Formula	Symmetry	System	Functional	Remark	Result	experiment
Tm-Rh-Ir compound Tm8Rh3Ir5	No. 221	-	DFT-r2SCAN	-	formation enthalpy -1.04 eV per atom	-
Rb3InP2 (rubidium indium phosphide)	No. 166	-	r2SCAN+rVV10	-	net magnetization 0.00 μB/atom	-
Li3BiS3 (lithium bismuth sulfide)	No. 148	-	DFT-HSE06	-	calculated minimum direct band gap 3.18 eV	-
TcRu3Ge4 (technetium ruthenium germanide)	No. 4	-	DFT-r2SCAN	-	root-mean-square band velocity at E_F 2.05 10⁵ m/s	-
α-CrCdO4	-	-	DFT-r2SCAN	-	mass per unit volume 4.41 g/cm^3; formation energy ΔE_cp relative to the most competing phases -109 meV atom⁻¹; crystal binding energy relative to isolated atoms 4.36 eV per atom	density = 4.5 g/cm³ (orthorhombic, 298 K)
Ta2VB6 (tantalum vanadium boride)	No. 166	-	DFT-PBE	-	formation enthalpy -0.67 eV per atom	-
SnCs4SiP4	No. 5	-	an optimally tuned hybrid (PBE-based)	-	tuned short-range Hartree–Fock exchange fraction 22.1 %; spread of the Wannier function used for tuning 3.51 Å²	-
RuZr3N4 (ruthenium zirconium nitride)	No. 139	-	DFT-PBEsol	without LO-TO splitting	top zone-centre optical mode 581 cm^-1	-
Ni4PtGaP (nickel platinum gallium phosphide)	No. 123	-	DFT-r2SCAN	-	net magnetization 0.00 μB/atom	-
RuSe2	Pa-3	-	DFT-HSE06	-	calculated minimum direct band gap 1.38 eV	-
cubic TiLaO3	No. 221	-	PBEsol+DMFT at 600 K, paramagnetic	-	DMFT mass renormalization 1.4; DMFT electronic specific heat coefficient per formula unit 7.1 mJ/(mol K²); largest DMFT instantaneous local moment m_inst along the spin quantisation axis 1.31 μ_B; maximum persistent local magnetic moment along one axis in the paramagnetic state (DMFT) 0.2 μ_B; DMFT spectral gap in the paramagnetic state 0.0 eV	TiLaO3 (Pnma): band gap = 0.2 eV (300 K, optical conductivity)
FeF2 (iron fluoride)	No. 164	-	r2SCAN+U+rVV10	-	mass per unit volume 4.37 g/cm^3; formation energy ΔE_cp relative to the most competing phases 73 meV atom⁻¹	FeF2 (rutile, P42/mnm): density = 4.28 g/cm³
PtNiS2 (platinum nickel sulfide)	No. 160	freestanding sheet, 1 layer	rev-vdW-DF2	-	cleaving energy 0.58 J/m2	-
LiCuAl2Se4	I-4	-	the Wannier-Mott model (on r2SCAN's masses and permittivity)	by the Wannier-Mott model	calculated E_b of the optical-gap exciton 0.07 eV	-
TiNiSi-type SnPtLa(101) surface	No. 62	-	r2SCAN+rVV10	-	workfunction 2.88 eV	-
Pb4Te3S	No. 221	-	DFT-PBEsol	-	arithmetic mean of the Voigt and Reuss shear moduli 27.75 GPa; VRH Young's modulus 69.85 GPa; highest Γ-point phonon frequency of the simulation cell 95.84 cm^-1; Poisson's ratio (Voigt–Reuss–Hill average) 0.259; aggregate compressional wave velocity V_P 3.228 km/s; transverse sound velocity v_t of the polycrystalline aggregate 1.842 km/s	-
ScHSe	P-6m2	-	a calculation of masses (PBEsol's bands fitted to HSE06's, with spin-orbit coupling)	-	assured HSE06 electron DOS effective mass 1.08 m0	-
Ag4Na4SeSTe2	No. 107	-	DFT-HSE06	-	calculated widest gap in the density of states around E_F 1.022 eV; calculated gap between the highest occupied and lowest unoccupied levels 1.022 eV	-
CaMnIrO6 (calcium manganese iridium oxide)	No. 163	-	DFT-r2SCAN	-	mass per unit volume 5.79 g/cm^3; formation energy ΔE_cp relative to the most competing phases -5 meV atom⁻¹; crystal binding energy relative to isolated atoms 5.07 eV per atom	-
Li2CdGeO4	I-42m	-	a fit to the RPA's screening (on r2SCAN's bands)	-	inverse screening length 1.38 Å⁻¹	-
Ga6Ge2SiS3	No. 122	-	DFT-r2SCAN	-	static dielectric constant ε_0 14.8	-
Hf-Au-Be compound Hf2AuBe2	No. 139	-	DFT-r2SCAN	-	calculated band gap 0.00 eV	-
Y-Rh-Sn compound YRhSn	No. 189	-	DFT-r2SCAN	-	formation enthalpy -0.95 eV per atom	-
Co3RuAl4	Im-3m	-	DFT-PBEsol	-	K_0 200 GPa	-